With HSE06, we obtain for V_La in O60La40 glass (averaged over sites) (remark: this method missed its lab check; a learned potential made the glass) a vertical level above valence band (charge -2 to -3) of 2.93 eV and a vertical level below conduction band (charge -2 to -3) of 1.88 eV.

Calculations on a sheet of HgSnSe2 (bilayer, parallel stacking, Se over Sn) with rVV10 yield a binding energy of the two layers of 0.361 J/m².

Calculations on Co4Si (I4/m) with r2SCAN yield a permittivity at 633 nm (ε1) of -7.0 and a permittivity at 633 nm (ε2) of 19.

Calculations on Ga2SeTe2 (R-3m) with optPBE-vdW yield a calculated band gap of 0.0 eV. As measured, Ga2SeTe2 (defect zincblende, vacancies without long-range order, F-43m) has a band gap of 1.27 eV (optical transmission and reflectance).

Calculations on Ni2P (Fm-3m) with r2SCAN yield a plasma frequency of 6.78 eV, a rms Fermi velocity of 5.23 ×10⁵ m/s and a resistivity times mean free path of 5.84 ×10⁻¹⁶ Ω m².

With r2SCAN+U, we obtain for Mn3Sr5O12F (P6_3/m) (remark: without LO-TO splitting) a highest zone-center phonon frequency of 869 cm⁻¹.

Calculations on a (01-12) slab of CdRb4Br6 (R-3c) (terminated by half a plane of Rb over Br) with r2SCAN+rVV10 yield a mean surface energy of 0.30 J/m² and a mean tensile surface stress averaged over directions of 0.1 N/m.

With r2SCAN, we obtain for Cu3RbSSe (P3m1) a calculated smallest direct gap of 1.733 eV.

With BEEF-vdW, we obtain for CoHf2Sb (P2_1/m) a density of states within about 0.4 eV of the Fermi level of 0.709 states/eV per atom.

With r2SCAN+rVV10, we obtain for CsNaZrTe3 (Cmcm) an energy above hull of 52 meV/atom, a cohesive energy of 3.71 eV/atom, a density of 4.36 g/cm³ and a formation energy with spin-orbit coupling of -1.142 eV/atom.

Calculations on CuCs2Cl4 (Pnma) with r2SCAN+rVV10 yield a bulk over shear modulus of 2.68, a longitudinal sound speed of 2.66 km/s, a transverse sound speed of 1.33 km/s, a mean sound speed of 1.49 km/s, a Debye temperature of 140 K and a minimum lattice thermal conductivity of 0.30 W/(m K).

Calculations on La on Sr's site in SrAgAsO4 (Cmcm) with r2SCAN with HSE06 band edges yield a transition level above valence band (+1/0) of 3.07 eV, a transition level below conduction band (+1/0) of 0.06 eV, a transition level above valence band (0/-1) of 3.09 eV and a transition level below conduction band (0/-1) of 0.03 eV.

Calculations on ZrScN (P-6m2) with r2SCAN yield a highest phonon energy of 69 meV.

With r2SCAN+SOC, we obtain for PdMnTe3 (Pm) a magnetic anisotropy constant of 1.34 MJ/m³, a magnetic anisotropy field of 11 T, a magnetic hardness parameter of 4.22, a bound on the energy product of 19 kJ/m³ and a spin magnetisation of 0.31 T.

With r2SCAN, we obtain for Zn4AgY5 (P4/mmm) a nearest neighbours (Y–Zn) of 3.08 Å and a nearest neighbours (Y–Ag) of 3.14 Å.

Calculations on the (101) surface of Y2Ti2O5S2 (I4/mmm) (7.4 Å film) with PET-OMAD-S (machine-learned potential) yield a surface energy of 1.0 J/m².